Computed values

Measurements on Pt3Ge2 (Pnma) find a volume of 15.83 Å³/atom (diffraction). r²SCAN predicts that Pt3Ge2 in Pnma has a volume per atom of 16.1 Å³ per atom.
r²SCAN predicts that La4CoRu in P21/c has a volume per atom of 31.1 Å³ per atom.
r²SCAN gives Zn5O4S in P63/mmc a volume per atom of 10.9 Å³ per atom.
r²SCAN+rVV10 gives ZnSn2SiO5 in P21 a volume per atom of 15.0 Å³ per atom.
r²SCAN gives Mg3Al11 in Immm a volume per atom of 18.2 Å³ per atom.
Measurements on YAs (Fm-3m) find a volume of 24.21 Å³/atom (diffraction). r²SCAN+rVV10 gives rock-salt YAs in Fm-3m a volume per atom of 24.4 Å³ per atom.
Experiment gives unstrained V3Pt (Pm-3n) a volume of 13.89 Å³/atom (diffraction). r²SCAN+SOC predicts that A15 V3Pt in Pm-3n (-1.5% uniaxial strain along [110]) has a volume per atom of 13.6 Å³ per atom.
Experiment gives Ti5Ge3 (P63/mcm) a volume of 16.06 Å³/atom (diffraction). optB88-vdW predicts that Ti5Ge3 in P63/mcm has a volume per atom of 16.1 Å³ per atom.
PET-MAD-S 1.6 (machine-learned potential) gives AgNaZnSiTe4 in I-4 a volume per atom of 31.4 Å³ per atom.
PET-MAD-S 1.6 (machine-learned potential) predicts that CsHgInF6 in P312 has a volume per atom of 21.5 Å³ per atom.
r²SCAN+rVV10 predicts that AgBi2Te4 in P-3m1 has a volume per atom of 32.6 Å³ per atom.
PET-MAD-S 1.6+D3(BJ) (machine-learned potential) predicts that Al2BP2As in I-4m2 has a volume per atom of 17.8 Å³ per atom.